compound  space group  observed  method  result
CaLa₂Ag₂  P4/mbm  -  r2SCAN  energy above the convex hull 27 meV per atom; cohesive energy of the solid 3.35 eV/atom; density of states at the Fermi level 1.32 per eV per atom; γ_bare 15.60 mJ/(mol K²); calculated density 5.85 g cm⁻³
NbFe₄Al  F4̄3m  -  r2SCAN  energy above the convex hull 35 meV per atom; cohesive energy of the solid 4.92 eV/atom; density of states at the Fermi level 0.49 per eV per atom; γ_bare 6.90 mJ/(mol K²); calculated density 7.28 g cm⁻³
CaAl₂Te₄  I422  -  PET-OMAD-S (machine-learned potential)  lowest zone-center optical phonon frequency (negative if imaginary) 47.00 cm^-1; isotropically averaged linear thermal expansion coefficient (TEC) at 300 K 14.54 ppm/K; in-plane (⊥ c) coefficient of linear thermal expansion at 300 K 13.57 ppm/K; linear thermal expansion coefficient parallel to the c axis at 300 K 16.47 ppm/K; mean Gruneisen parameter ⟨γ⟩ (300 K) 0.940; heat capacity at 300 K under constant pressure 167.09 J/(mol K)
TlPdTeO₆  P3̄1c  -  r2SCAN  energy above the convex hull 36 meV per atom; cohesive energy of the solid 3.63 eV/atom; density of states at the Fermi level 0.39 per eV per atom; γ_bare 8.37 mJ/(mol K²); calculated density 7.52 g cm⁻³; formation energy with SOC -0.779 eV/atom
Y₄GaSn  C2/c  -  r2SCAN  energy above the convex hull 87 meV per atom; cohesive energy of the solid 4.34 eV/atom; density of states at the Fermi level 0.57 per eV per atom; γ_bare 8.04 mJ/(mol K²); calculated density 5.27 g cm⁻³; formation energy with SOC -0.574 eV/atom
orthorhombic Ga₂Se₃  -  Ga2Se3 (cubic zinc blende with disordered cation vacancies, F-43m): heat capacity 120.6 J/(mol K) (powder, 298 K, Tian-Calvet and relaxation calorimetry); Ga2Se3 (monoclinic, Cc): linear thermal expansion coefficient 8.9 10⁻⁶/K; Ga2Se3 (α, F-43m): standard entropy 180 J/(mol K) (298 K)  r2SCAN  lowest zone-center optical phonon frequency (negative if imaginary) 49.18 cm^-1; isotropically averaged linear thermal expansion coefficient (TEC) at 300 K 9.523 ppm/K; mean Gruneisen parameter ⟨γ⟩ (300 K) 0.608; heat capacity at 300 K under constant pressure 118.15 J/(mol K); entropy at 298.15 K 181.05 J/(mol K)
Sr2Zr3O8  C2/m  -  r2SCAN  vib. entropy (50 K) 18 J/(mol K); vib. entropy (100 K) 68 J/(mol K); vib. entropy (200 K) 177 J/(mol K); vib. entropy (298 K) 269 J/(mol K); vib. entropy (600 K) 468 J/(mol K); vib. entropy (1000 K) 628 J/(mol K)
KIrSi  P4/nmm  -  r2SCAN+rVV10  energy above the convex hull 4 meV per atom; cohesive energy of the solid 4.92 eV/atom; density of states at the Fermi level 0.13 per eV per atom; γ_bare 0.93 mJ/(mol K²); calculated density 6.23 g cm⁻³; formation energy with SOC -0.453 eV/atom